Measured properties

H5C4SN3 (P-1, Z = 2, 113 K, diffraction) by measurement -> unit-cell volume 280 Å³
SrAg5 (P6/mmm, Z = 1, diffraction) by measurement -> unit-cell volume 128 Å³
La3CuS3O2 (Pnma, 36 atoms per cell, diffraction) by measurement -> unit-cell volume 691 Å³
KAl(MoO4)2 (P-3m1, Z = 1, X-ray diffraction) by measurement -> unit-cell volume 188 Å³
Re2Zr (MgZn2 type (C14), P63/mmc, 12 atoms per cell) by measurement -> unit-cell volume 205 Å³
As2O3 (arsenolite, Fd-3m, Z = 16) by measurement -> unit-cell volume 1360 Å³
Cr2NiO4 (I41/amd, 28 atoms per cell, diffraction) by measurement -> unit-cell volume 282 Å³
AlP (F-43m, Z = 4) by measurement -> unit-cell volume 163 Å³
Tb (P63/mmc, 2 atoms per cell) by measurement -> unit-cell volume 64 Å³
ZrRh (Pnma, Z = 4, diffraction) by measurement -> unit-cell volume 157 Å³
MnB (Pnma, 8 atoms per cell, single crystal, 295 K, single-crystal X-ray diffraction) by measurement -> unit-cell volume 68 Å³
PtBr3 (R-3, hexagonal axes, 144 atoms per cell, diffraction) by measurement -> unit-cell volume 3900 Å³